Xe
Electron affinity: no stable anion

Cs
Electron affinity: 0.47 eV

Ba
Electron affinity: 0.14 eV

La
Electron affinity: 0.56 eV

Ce
Electron affinity: 0.60 eV

Pr
Electron affinity: 0.11 eV